First-principles data

formula; symmetry; case; theory; remark; result; lab value
Y4SnPS2; P2/m; -; r2SCAN; -; "unscreened Drude plasma frequency ħω_p 3.62 eV; smallest principal Drude plasma energy ħω_p 3.57 eV; lowest plasmon energy ħω_pl 16.17 eV; solar absorptivity of the opaque material 62 %; visible light transmittance of a 10 nm film 48 %; hyperbolic window width 0.00 eV"; -
Pt2AuIn2; Immm; -; r2SCAN; -; volume per atom 18.8 Å3/atom; -
layered perovskite rubidium lanthanum tantalate; -; -; r2SCAN; -; computed E_gap 2.84 eV; optical gap = 3.88 eV (roughly, at an unstated temperature, from a Tauc plot, on a powder)
Pb2Sn2MgTe5; R3m; -; PET-OMat-S (machine-learned potential); -; volume per atom 32.7 Å3/atom; -
MnGe2Se4; R-3m; at 600 K; r2SCAN+rVV10; "metallic, and in good metals electrons carry most of the heat; the lattice part leaves out scattering by electrons, so may be too high"; "lattice heat conductivity 1.9 W/(m K); κL (isotopically pure) 1.9 W/(m K); phonon thermal conductivity for a grain size of 100 nm 1.6 W/(m K); lattice component of thermal diffusivity 1.0 mm²/s; constant-volume heat capacity 1.88 MJ/(m³ K); heat-capacity-weighted relative anharmonic linewidth (% of phonon frequency) 3.5"; -
Sr3CaNi; Pm-3m; -; r2SCAN; -; "imaginary part of the dielectric constant due to interband transitions at 3 eV 4.4; imaginary part of the dielectric constant due to interband transitions at 5 eV 1.4"; -
tungsten diselenide; P-6m2; strained +5.4% in shear between [11-20] and [1-100]; r2SCAN+rVV10; -; "average distance from each atom to its closest neighbor 2.514 Å; distance from selenium to the closest atom in its first coordination shell 2.514 Å; distance from Se to its farthest first-shell neighbor 2.556 Å"; -
BaCaMg; I4mm; on the lattice of BaCaZn; rMS-RPBEl; -; computed E_gap 0.00 eV; -
Ti4CoCu3; P4mm; Mo substituting for Ti (site 1 of 3), 1 in 16; PBEsol; -; substitution energy 0.23 eV; -
Al2BP3; P3m1; +1% uniaxial strain along [0001]; PBEsol; -; volume per atom 17.6 Å3/atom; -
Zr4Rh3Pd; Pm; -; r2SCAN; -; "⟨V_Bader⟩(Zr) 14.1 Å3; ⟨V_Bader⟩(Rh) 22.7 Å3; ⟨V_Bader⟩(Pd) 22.1 Å3"; -
BaCaGe; Pnma; -; r2SCAN; -; "electron polaron coupling constant α 0.602; electron polaron binding energy 10 meV; polaron effective mass m*p (electron) 0.36 m_0; hole Fröhlich coupling constant 1.03; h⁺ polaron binding energy 18 meV; polaron effective mass mp* (holes) 1.0 m_0"; -
(001)-oriented BaPt2S3 surface; P41212; terminated by BaS2 (out of BaS3) over 2 Pt, from the bulk band edges; HSE06; -; surface EA 2.26 eV; -
K2Cu3As4O12; C2/m; -; r2SCAN+U; -; heat of formation -1.44 eV atom⁻¹; -
scandium(III) sulfide; C2/m; -; r2SCAN; without LO-TO splitting; highest optical phonon frequency at Γ 356 cm-1; -
HfNbN2; Pbcm; -; HISS+SOC; -; mean density of states in a window of roughly ±0.4 eV centred on EF 0.216 states/eV per atom; -
Co2PtAl4; R-3m; -; HSE06; -; computed E_gap 0.00 eV; -
bcc chromium; -; -; r2SCAN+D4; in its own antiferromagnetic order; magnetic moment 0.00 μB per atom; -
Rb2NaEuF6; I4/m; -; r2SCAN; -; "E_above_hull 25 meV atom⁻¹; cohesion energy 4.37 eV atom⁻¹; theoretical density 4.32 g/cm^3"; -
strontium magnesium fluoride; Cmc21; substitutional oxygen on the fluorine site (O_F), 4a site at (0, 0.08, 0.57); r2SCAN with HSE06 band edges; further charges may be stable; "ZPL energy for electron capture by the 0 charge state 4.72 eV; dFC (electron capture, initial charge state 0) 2.05 eV; ⟨ħω⟩ (e⁻ capture, initial q = 0) 44 meV; HR factor S, lower limit (e⁻ capture, charge state 0) 46.4; classical barrier for nonradiative electron capture in the 0 charge state 0.87 eV; free-to-bound emission peak (radiative electron capture, initial q = 0) 2.68 eV"; -
Fe0.5Ni0.5B; Cmcm; random alloy; r2SCAN; -; "average iron–boron nearest-neighbour (NN) separation 2.14 Å; average nickel–boron nearest-neighbour (NN) separation 2.15 Å"; -
amorphous Zn58Sn30Ga12 oxide; -; -; r2SCAN+rVV10; a learned potential made the glass; "specific heat capacity in the harmonic approximation at 100 K 0.201 J g⁻¹ K⁻¹; specific heat capacity in the harmonic approximation at 150 K 0.289 J g⁻¹ K⁻¹; specific heat capacity in the harmonic approximation at 200 K 0.357 J g⁻¹ K⁻¹; specific heat capacity in the harmonic approximation at 250 K 0.407 J g⁻¹ K⁻¹; specific heat capacity in the harmonic approximation at room temperature 0.443 J g⁻¹ K⁻¹; specific heat capacity in the harmonic approximation at 400 K 0.488 J g⁻¹ K⁻¹"; -
bismuth; Pmmn; -; r2SCAN+rVV10; -; theoretical density 9.99 g/cm^3; Bi (native bismuth, R-3m): density = 9.8 g/cm³
TaCrP; P-62m; -; r2SCAN; -; DOS(EF) 0.48 per eV per atom; -
YCd4O(BO3)3; Cm; -; vdW-DF2; -; heat of formation -2.26 eV atom⁻¹; -
Mn2FeZnC; P4/mmm; -; vdW-DF2; -; heat of formation 0.00 eV atom⁻¹; -
Mg3Pd12Au; P4/mmm; -; r2SCAN; -; "optical absorption per unit volume of a small spherical particle in water between 400 and 700 nm 19 μm²/μm³; optical absorption per unit volume of a small spherical particle in water between 700 and 1350 nm 4.3 μm²/μm³"; -
K3Na3FeCl8; C2/m; -; r2SCAN+U+rVV10; -; "Fe–Cl nearest-neighbor distance 2.52 Å; Na–Cl nearest-neighbor distance 2.79 Å; K–Cl nearest-neighbor distance 3.05 Å"; -
ordered In0.4Ga0.4Al0.2Sb; R3m; -; PBEsol; -; frequency of the lowest Γ-point optical mode (negative values denote imaginary frequencies) 26.62 cm-1; -
ordered Mg0.75Zn0.25O; Cm; -; r2SCAN; -; "VBM shift per unit temperature at room temperature excluding lattice expansion 0.31 meV/K; fixed-lattice zero-point renormalisation of the valence band edge 282 meV; VBM renormalization at room temperature without thermal expansion 337 meV"; -
Ca2Rh3PtSn4; P-4m2; -; r2SCAN; -; "principal EFG component Vzz at the Ca site 1.14 ×10²¹ V/m²; EFG asymmetry parameter η at the Ca site 0.09; size of the Ca NMR quadrupolar coupling CQ 1.13 MHz; highest pure quadrupole resonance frequency of calcium 0.241 MHz"; -
NbV2Si; Cmcm; -; r2SCAN; -; "⟨V_Bader⟩(Nb) 16.5 Å3; ⟨V_Bader⟩(V) 12.3 Å3; ⟨V_Bader⟩(Si) 17.4 Å3"; -